Reported measurements

composition, source, cell volume V [Å³]
"Sc6FeTe2 (P-62m, Z = 1, polycrystal, 1.5 K, neutron diffraction)", lab-measured, 194.5
"BiTe (P-3m1, Z = 6, diffraction)", lab-measured, 407.3